hcp Cd (P63/mmc): theory against experiment

### C44
| source | value | notes |
|---|---|---|
| measured | 18.5 GPa | hexagonal, single crystal, 293 K, isothermal |
| measured | 19.6 GPa | hexagonal, single crystal, 298 K |
| PBE0 | 30.5 GPa | calculated |
| CHGNet 0.3.0 (machine-learned potential) | 2.95 GPa | calculated |
| vdW-DF3-opt2 | 13.6 GPa | calculated |
| AM05 | 19 GPa | calculated |
| r2SCAN | 15.9 GPa | calculated |
| B3LYP | 11.4 GPa | calculated |
| revTPSS | 22.4 GPa | calculated |
| r2SCANh | 25.3 GPa | calculated |
| PBEsol | 12.07 GPa | calculated |
| MS2 | 21.2 GPa | calculated |
| PBE | 4.41 GPa | calculated |
| SCAN | 17.2 GPa | calculated |
| HSE06 | 22.3 GPa | calculated |
| LDA | 22.1 GPa | calculated |

### Transverse speed of sound
| source | value | notes |
|---|---|---|
| measured | 1.5 km/s | polycrystal, 293 K |
| optB88-vdW | 1.24 km/s | calculated |
| PBEsol | 1.525 km/s | calculated |
| optB86b-vdW | 1.45 km/s | calculated |
| PBE | 0.867 km/s | calculated |
| CHGNet 0.3.0 (machine-learned potential) | 0.711 km/s | calculated |
| rVV10 | 0.981 km/s | calculated |
| SevenNet-l3i5 (machine-learned potential) | 0.752 km/s | calculated |
| LDA | 1.7 km/s | calculated |
| r2SCAN | 1.66 km/s | calculated |
| revPBE+D3 | 1.61 km/s | calculated |
| revPBE+D3(BJ) | 1.638 km/s | calculated |
| AM05 | 1.72 km/s | calculated |
| MS2 | 1.79 km/s | calculated |
| revTPSS | 1.79 km/s | calculated |

### Longitudinal speed of sound
| source | value | notes |
|---|---|---|
| measured | 2.78 km/s | plate (bulk) velocity |
| optB88-vdW | 2.69 km/s | calculated |
| SCAN | 3.14 km/s | calculated |
| revTPSS | 3.33 km/s | calculated |
| SevenNet-l3i5 (machine-learned potential) | 2.144 km/s | calculated |
| RPBE | 2.35 km/s | calculated |
| PBE+D3 | 3.03 km/s | calculated |
| r2SCAN | 3.05 km/s | calculated |
| PBEsol | 3.06 km/s | calculated |
| LAK | 2.5 km/s | calculated |
| MS2 | 3.3 km/s | calculated |
| LDA | 3.34 km/s | calculated |
| PBE | 2.656 km/s | calculated |
| CHGNet 0.3.0 (machine-learned potential) | 2.325 km/s | calculated |
| revPBE+D3 | 3.15 km/s | calculated |

### Electron-phonon coupling
| source | value | notes |
|---|---|---|
| measured | 0.4 | - |
| measured | 0.38 | by McMillan's formula, inverted McMillan formula from Tc and the Debye temperature |
| measured | 0.42 | empirical value |
| r2SCAN | 0.665 | calculated |
| PBEsol | 0.432 | calculated |

### Volume
| source | value | notes |
|---|---|---|
| measured | 21.59 Å³/atom | diffraction |
| PBE0 | 21.95 Å³/atom | calculated |
| N12 | 21.55 Å³/atom | calculated |
| SevenNet-l3i5 (machine-learned potential) | 23.05 Å³/atom | calculated |
| BEEF-vdW | 23.74 Å³/atom | calculated |
| rSCAN | 21.79 Å³/atom | calculated |
| LAK | 24.61 Å³/atom | calculated |
| rVV10 | 23.2 Å³/atom | calculated |
| PBE+D4 | 21.32 Å³/atom | calculated |
| PBEsol+D3(BJ) | 19.7 Å³/atom | calculated |
| PBEsol | 20.99 Å³/atom | calculated |
| PW91 | 22.13 Å³/atom | calculated |
| revPBE | 23.86 Å³/atom | calculated |
| SCAN | 21.45 Å³/atom | calculated |
| r2SCAN | 22.02 Å³/atom | calculated |

### Lattice constant c
| source | value | notes |
|---|---|---|
| measured | 5.62 Å | hcp, 298 K |
| measured | 5.616 Å | hcp, polycrystal, 298 K, powder x-ray diffraction |
| LDA | 5.407 Å | calculated |
| PBE+D3 | 5.461 Å | calculated |
| PBEsol | 5.541 Å | calculated |
| LAK | 6.282 Å | calculated |
| r2SCAN | 5.791 Å | calculated |
| rVV10 | 5.729 Å | calculated |
| PBE | 5.692 Å | calculated |
| BLYP | 6.729 Å | calculated |
| HSE06 | 5.636 Å | calculated |
| r2SCAN0 | 5.644 Å | calculated |
| optB88-vdW | 5.795 Å | calculated |
| PBE0 | 5.571 Å | calculated |
| PBE+D3(BJ) | 5.304 Å | calculated |
| r2SCANh | 5.621 Å | calculated |